BP (P6_3/mmc) / GGA-PBE / mean density of states in a window of roughly ±0.2 eV centred on E_F: 0.273 states/eV per atom / average Fermi velocity: 10.47 10⁵ m/s / energy relative to zinc blende: 1192 meV atom⁻¹
LaAlGe (I41md), +1.2% biaxial strain in the (001) plane / revPBE+D3(BJ) / calculated energy gap: 0.0 eV [measured: unstrained LaAlGe (I41md): band gap = 0 eV (a metal, no gap)]
antifluorite Li2O / PET-OMat-S (machine-learned potential) / lowest zone-centre optic mode frequency (negative when imaginary): 440.6 1/cm / direction-averaged lattice contribution to the thermal conductivity at 300 K: 20.45 W/(m·K) / orientation-averaged phonon thermal conductivity at 300 K for isotopically pure material: 21.17 W/(m·K)
K2HfSe3 (P-31m) / r²SCAN+rVV10 / atomic volume: 28 Å^3/atom
YCu4Fe3O12 (Im-3) / r²SCAN / atomic volume: 10 Å^3/atom
cubic GaAs, +2.4% [110] uniaxial strain / HSE06@PBE / calculated energy gap: 0.9 eV [measured: unstrained GaAs (zincblende, F-43m): band gap = 1.43 eV]
PbSnNF (Pmm2), sheet, 2-layer-thick film / rev-vdW-DF2 / cleavage energy: 0.7 J/m2
Sc2GeI2 (R-3m) / HSE06 / calculated E_g^dir: 1.18 eV
beta-cristobalite SiO2 (I-42d) / HSE06@PBE / calculated energy gap: 7.6 eV [measured: SiO2 (phase not stated): band gap = 9.0 eV (300 K)]
La3AsO4(AsO4)(N3) (P1) / r²SCAN+rVV10 / formation energy from the elements: -2.2 eV per atom
K2Si3S7 (P1) / r²SCAN / net magnetic moment μ: 0.0 Bohr magnetons per atom
LiPdPtCu (P4/nmm) / r²SCAN / density: 11.82 g/cm^3 / decomposition energy (negative if stable): 101 meV atom⁻¹ / cohesive energy per atom: 4.09 eV per atom / total DOS at the Fermi energy: 0.55 per eV per atom
La4PaCoRu (Cc) / r²SCAN / electron group velocity at the Fermi surface: 2.00 10⁵ m/s
C2H7As (P-1) / r²SCAN+D4 / density: 1.73 g/cm^3
LiWO3 (Pm-3m) / r²SCAN / density: 6.89 g/cm^3 / decomposition energy (negative if stable): 131 meV atom⁻¹ / cohesive energy per atom: 5.81 eV per atom / total DOS at the Fermi energy: 0.19 per eV per atom
NbVCN (P3m1) / r²SCAN / atomic volume: 10 Å^3/atom
TaCuNiAl (P4mm) / r²SCAN / c13: 151.7 GPa / c33: 242.7 GPa / c44: 127.1 GPa / ν (Hill average): 0.330
Cs2TlBiH2 (Imm2), gap: own, wavelength: 589, thickness: 500 / r²SCAN / Δn(589 nm): 0.949
CaCd2In (P4/mmm) / GGA-PBEsol / net magnetic moment μ: 0.0 Bohr magnetons per atom
Ba2RuH4 (P42/mnm) / r²SCANh / net magnetic moment μ: 0.0 Bohr magnetons per atom
cubic Na2MoO4 / r²SCAN / stabilization energy due to electron self-trapping: 0.94 eV / separation between the self-trapped electron level and the bottom of the conduction band: 2.07 eV / Mo-centered electron polaron level depth: 2.07 eV
ideal β-cristobalite GeO2 (Fd-3m) / GGA-PBE / lowest zone-centre optic mode frequency (negative when imaginary): -156.4 1/cm / ε_∞ (isotropic average): 2.415 / directionally averaged long-wavelength refractive index: 1.554 / linear birefringence (e-ray index minus o-ray index): 0.000 [measured: GeO2 (P42/mnm): electronic permittivity = 4.4 (along c); GeO2 (hexagonal, P3121): size of the birefringence = 0.04; GeO2 (quartz, P3121): refractive index = 1.735]
half-Heusler LuPdBi (F-43m) / r²SCAN / density: 11.30 g/cm^3 / decomposition energy (negative if stable): -145 meV atom⁻¹ / cohesive energy per atom: 4.53 eV per atom / total DOS at the Fermi energy: 0.01 per eV per atom
Li3YI6 (R-3) / r²SCAN+rVV10 / density: 4.41 g/cm^3 / cohesive energy per atom: 3.24 eV per atom